{"formula": "GeAsSe glass (atomic ratio Ge:As:Se = 21:9:70)", "xc": "r2SCAN+rVV10", "remark": "a learned potential made the glass", "harmonic heat capacity (500 K) [J/(g K)]": 0.316, "harmonic heat capacity (600 K) [J/(g K)]": 0.318}
{"formula": "ZrO2", "sg": "P42/nmc", "xc": "PBE0", "remark": "without LO-TO splitting", "highest zone-center phonon frequency [cm-1]": 661, "lab value": "highest zone-centre phonon = 648 cm⁻¹ (tetragonal, powder, Raman spectroscopy)"}
{"formula": "NaErCl₄", "sg": "No. 13", "case": "evaluated at temperature T = 300 K", "xc": "r2SCAN+rVV10", "median free path (heat carriers) [nm]": 18, "median speed (heat carriers) [km/s]": 1.6, "median lifetime (heat carriers) [ps]": 10}
{"formula": "Sc₃Mg₂Zn₂", "sg": "No. 12", "xc": "r²SCAN", "unscreened plasma energy of free electrons [eV]": 3.22, "least unscreened plasma energy over polarisations [eV]": 2.77, "lowest plasmon [eV]": 12.59, "plasmonic quality −ε1/ε2 at 633 nm": 0.14, "sunlight absorbed by an opaque piece [%]": 43, "daylight through a 10 nm film [%]": 29}
{"formula": "Li₃Ru₄O₈", "sg": "No. 160", "xc": "r²SCAN", "net magnetic moment [μB/atom]": 0.3}
{"formula": "Mo2SSeTe2", "case": "sheet", "xc": "r2SCAN+D3(BJ)-ATM", "remark": "doubtful", "electron affinity [eV]": 4.0}
{"formula": "SnGe3Si10", "sg": "Cm", "case": "P substituting for Ge (site 1 of 3), 1 in 6", "xc": "HSE06", "calculated widest gap near the Fermi level [eV]": 0.621, "calculated gap between filled and empty levels [eV]": 0.000}
{"formula": "KLi₂SnF₈", "sg": "No. 2", "xc": "r²SCAN", "field gradient Vzz (K) [×10²¹ V/m²]": 1.81, "field gradient's asymmetry (K)": 0.68, "quadrupole coupling size (K) [MHz]": 2.64, "highest NQR line (K) [MHz]": 1.42, "field gradient Vzz (Li) [×10²¹ V/m²]": 0.156, "field gradient's asymmetry (Li)": 0.24}
{"formula": "monoclinic Sr₂ScSbO₆", "case": "small hole polaron", "xc": "r²SCAN", "trapping energy [eV]": 0.47, "level above valence band [eV]": 1.43, "distortion energy [eV]": 0.96}
{"formula": "LaInGa₂O₆", "sg": "No. 26", "xc": "r²SCAN", "net magnetic moment [μB/atom]": 0.0}
{"formula": "cubic cesium silver antimony chloride", "xc": "r2SCAN + spin-orbit coupling", "undoped Seebeck coefficient (900 K) [μV/K]": -49}
{"formula": "GeS2", "sg": "Fdd2", "case": "-1.6% uniaxial strain along [010]", "xc": "r²SCAN", "remark": "doubtful: it relaxed to a cell whose proportions differ from the given one's by over 8%", "energy relative to the unstrained cell [meV/atom]": 1.110, "uniaxial stress, positive in tension [GPa]": -1.025}